Simulation summary

Formula & Symmetry & Method & Result & experimental value \\
\hline
Bi$_6$InMg$_7$ & #146 & r2SCAN+rVV10 & convex hull distance ΔE$_{hull}$ 102 meV atom⁻¹; crystal binding energy relative to isolated atoms 2.35 eV per atom; DOS at the Fermi level 0.34 per eV per atom; bare Sommerfeld coefficient 11.2 mJ/(mol K²); density ρ 6.08 g/cc; heat of formation with spin-orbit effects included -0.177 eV per atom & - \\
CoTi$_2$Ge$_2$ & #12 & r2SCAN & convex hull distance ΔE$_{hull}$ 72 meV atom⁻¹; crystal binding energy relative to isolated atoms 4.91 eV per atom; DOS at the Fermi level 0.67 per eV per atom; bare Sommerfeld coefficient 7.90 mJ/(mol K²); density ρ 6.79 g/cc & - \\
Rb4Np3O10 & I4/mmm & r2SCAN+U & convex hull distance ΔE$_{hull}$ 39 meV atom⁻¹; DOS at the Fermi level 0.09 per eV per atom; bare Sommerfeld coefficient 3.6 mJ/(mol K²); density ρ 6.85 g/cc; Fermi-level DOS including spin-orbit effects 0.10 per eV per atom & - \\
RuReTa$_3$ & #123 & r2SCAN & convex hull distance ΔE$_{hull}$ 56 meV atom⁻¹; crystal binding energy relative to isolated atoms 7.91 eV per atom; DOS at the Fermi level 0.57 per eV per atom; bare Sommerfeld coefficient 6.70 mJ/(mol K²); density ρ 16.85 g/cc; heat of formation with spin-orbit effects included -0.375 eV per atom & - \\
A15 Ta$_3$Sb & - & r2SCAN & convex hull distance ΔE$_{hull}$ 0.0 meV atom⁻¹; crystal binding energy relative to isolated atoms 6.77 eV per atom; DOS at the Fermi level 0.30 per eV per atom; bare Sommerfeld coefficient 2.80 mJ/(mol K²); density ρ 15.08 g/cc; heat of formation with spin-orbit effects included -0.174 eV per atom & Sommerfeld coefficient 4.28 mJ/(mol K²) (in a somewhat non-stoichiometric sample, from the heat capacity, on a sintered polycrystal) \\
Cu2Ga3 & C2/c & r2SCAN & convex hull distance ΔE$_{hull}$ 58 meV atom⁻¹; crystal binding energy relative to isolated atoms 3.31 eV per atom; DOS at the Fermi level 0.30 per eV per atom; bare Sommerfeld coefficient 3.55 mJ/(mol K²); density ρ 7.48 g/cc & - \\
Cu$_3$K$_4$CsF$_{12}$ & #204 & r2SCAN & convex hull distance ΔE$_{hull}$ 107 meV atom⁻¹; crystal binding energy relative to isolated atoms 3.70 eV per atom; DOS at the Fermi level 0.75 per eV per atom; bare Sommerfeld coefficient 35.4 mJ/(mol K²); density ρ 3.33 g/cc & - \\
Ba3Au2In9 & Immm & r2SCAN & convex hull distance ΔE$_{hull}$ 84 meV atom⁻¹; crystal binding energy relative to isolated atoms 2.99 eV per atom; DOS at the Fermi level 0.40 per eV per atom; bare Sommerfeld coefficient 13.2 mJ/(mol K²); density ρ 7.74 g/cc; heat of formation with spin-orbit effects included -0.520 eV per atom & - \\
AuAg$_2$Zr & #119 & r2SCAN & convex hull distance ΔE$_{hull}$ 82 meV atom⁻¹; crystal binding energy relative to isolated atoms 3.93 eV per atom; DOS at the Fermi level 0.61 per eV per atom; bare Sommerfeld coefficient 5.72 mJ/(mol K²); density ρ 11.41 g/cc; heat of formation with spin-orbit effects included -0.233 eV per atom & - \\
InAuPdSc & #216 & r2SCAN & convex hull distance ΔE$_{hull}$ 33 meV atom⁻¹; crystal binding energy relative to isolated atoms 4.26 eV per atom; DOS at the Fermi level 0.48 per eV per atom; bare Sommerfeld coefficient 4.52 mJ/(mol K²); density ρ 10.54 g/cc; heat of formation with spin-orbit effects included -0.784 eV per atom & - \\
ZnPd$_5$Ta & #123 & r2SCAN & convex hull distance ΔE$_{hull}$ 45 meV atom⁻¹; crystal binding energy relative to isolated atoms 4.73 eV per atom; DOS at the Fermi level 0.19 per eV per atom; bare Sommerfeld coefficient 3.08 mJ/(mol K²); density ρ 11.84 g/cc; heat of formation with spin-orbit effects included -0.452 eV per atom & - \\
NdBC & #19 & r2SCAN & convex hull distance ΔE$_{hull}$ 0.0 meV atom⁻¹; DOS at the Fermi level 0.22 per eV per atom; bare Sommerfeld coefficient 1.59 mJ/(mol K²); density ρ 6.29 g/cc & - \\
PtPdCoFe & #119 & r2SCAN & convex hull distance ΔE$_{hull}$ 27 meV atom⁻¹; crystal binding energy relative to isolated atoms 4.99 eV per atom; DOS at the Fermi level 0.44 per eV per atom; bare Sommerfeld coefficient 4.16 mJ/(mol K²); density ρ 12.76 g/cc; heat of formation with spin-orbit effects included -0.188 eV per atom & - \\
SnGaPd$_3$ & #11 & r2SCAN & convex hull distance ΔE$_{hull}$ 80 meV atom⁻¹; crystal binding energy relative to isolated atoms 4.19 eV per atom; DOS at the Fermi level 0.28 per eV per atom; bare Sommerfeld coefficient 3.35 mJ/(mol K²); density ρ 10.32 g/cc; heat of formation with spin-orbit effects included -0.503 eV per atom & - \\
MgInSn & I4mm & r2SCAN & convex hull distance ΔE$_{hull}$ 123 meV atom⁻¹; crystal binding energy relative to isolated atoms 2.46 eV per atom; DOS at the Fermi level 0.45 per eV per atom; bare Sommerfeld coefficient 3.21 mJ/(mol K²); density ρ 5.83 g/cc; heat of formation with spin-orbit effects included -0.006 eV per atom & - \\
Y3MnCo3 & C2/m & r2SCAN & convex hull distance ΔE$_{hull}$ 62 meV atom⁻¹; crystal binding energy relative to isolated atoms 4.32 eV per atom; DOS at the Fermi level 0.30 per eV per atom; bare Sommerfeld coefficient 4.90 mJ/(mol K²); density ρ 6.02 g/cc & - \\